DFT results

According to PBE, the Mn_Ti defect in TiHfCN (P4/mmm) (substitution level 1/8) (remark: doubtful) has a lattice constant a of 3.125 Å, a unit-cell parameter c of 4.493 Å, a mean distance between the dopant and its 6 nearest neighbours of 2.227 Å and a relative change in volume per atom of -0.827 %. According to PBEsol, RbCaAs (P4/nmm) has a lattice constant a of 5.107 Å, a unit-cell parameter c of 7.847 Å, a calculated density of 3.253 g/cm3 and a mean nearest-neighbor separation of 3.115 Å. At the PBEsol level, Bi substituting for Te in PtSeTe (P3m1) (1 in 9) shows a lattice constant a of 3.919 Å, a unit-cell parameter c of 4.965 Å, a mean distance between the dopant and its 3 nearest neighbours of 2.748 Å and a relative change in volume per atom of 0.538 %. According to r2SCAN, TaMo3N4 (P-6m2) has a lattice constant a of 2.871 Å, a unit-cell parameter c of 11.42 Å, a calculated density of 10.69 g/cm3 and a mean nearest-neighbor separation of 2.171 Å. In experiments on Cs2AgBiBr6 (Fm-3m) at ambient pressure, a = 11.29 Å (293 K, powder X-ray diffraction). At the r2SCAN level, Cs2AgBiBr6 (Fm-3m) (at 1.5 GPa) shows a lattice constant a of 11.15 Å, a calculated density of 5.095 g/cm3, a mean nearest-neighbor separation of 2.995 Å, a shortest Br–neighbor distance in the first coordination shell of 2.749 Å, a longest Br bond length in the first coordination shell of 2.824 Å and a volume change of -5.073 %. In the lab, Ti2GaC (P63/mmc) shows a = 3.07, c = 13.52 Å (MAX phase). At the PBEsol level, Ti2GaC MAX phase (P63/mmc) shows a lattice constant a of 3.044 Å, a unit-cell parameter c of 13.30 Å, a calculated density of 5.522 g/cm3 and a mean nearest-neighbor separation of 2.271 Å. Experimentally, HfPd2Al (Fm-3m) at ambient pressure has a = 6.373 Å (polycrystal, powder X-ray diffraction). At the PBEsol level, Heusler HfPd2Al (P = 16 GPa) shows a lattice constant a of 6.186 Å, a calculated density of 11.74 g/cm3, a mean nearest-neighbor separation of 2.679 Å, a shortest Al–neighbor distance in the first coordination shell of 2.679 Å, a longest Al bond length in the first coordination shell of 2.679 Å and a volume change of -7.411 %. Experiment gives unstrained TaNi2 (I4/mmm) a = 3.154, c = 7.905 Å (diffraction). According to PBEsol, TaNi2 (I4/mmm) (+1% uniaxial deformation along [110]) has a lattice constant a of 3.149 Å, a unit-cell parameter c of 7.772 Å, a calculated density of 12.86 g/cm3, a mean nearest-neighbor separation of 2.564 Å, a shortest Ta–neighbor distance in the first coordination shell of 2.564 Å and a longest Ta bond length in the first coordination shell of 2.593 Å. According to PBEsol, GeSi2C2Sn (Cm) (-1% uniaxial strain along [001]) has a lattice constant a of 11.41 Å, a cell length b of 3.452 Å, a unit-cell parameter c of 5.013 Å, a calculated density of 5.010 g/cm3, a mean nearest-neighbor separation of 2.016 Å and a shortest Si–neighbor distance in the first coordination shell of 1.887 Å. At the rev-vdW-DF2 level, SnGeBi4Te8 (C2/m) shows a lattice constant a of 27.81 Å, a cell length b of 4.402 Å, a unit-cell parameter c of 7.640 Å, a calculated density of 7.306 g/cm3, a mean nearest-neighbor separation of 3.068 Å and a β (conventional cell) of 95.36 degrees. Measurements on AuSb2 (Pa-3) find a = 6.65 Å (C2 (pyrite type), diffraction) and a density of 9.91 g/cm³ (aurostibite, calculated from lattice constant, X-ray). At the PBEsol level, AuSb2 (Pa-3) shows a lattice constant a of 6.671 Å, a calculated density of 9.855 g/cm3, a mean nearest-neighbor separation of 2.765 Å, a shortest Sb–neighbor distance in the first coordination shell of 2.765 Å and a longest Sb bond length in the first coordination shell of 2.892 Å. At the PBEsol level, NaLi2Sb (Fm-3m) (P = 2.5 GPa) shows a lattice constant a of 6.620 Å, a calculated density of 3.631 g/cm3, a mean nearest-neighbor separation of 2.867 Å, a shortest Sb–neighbor distance in the first coordination shell of 2.867 Å, a longest Sb bond length in the first coordination shell of 2.867 Å and a volume change of -6.773 %.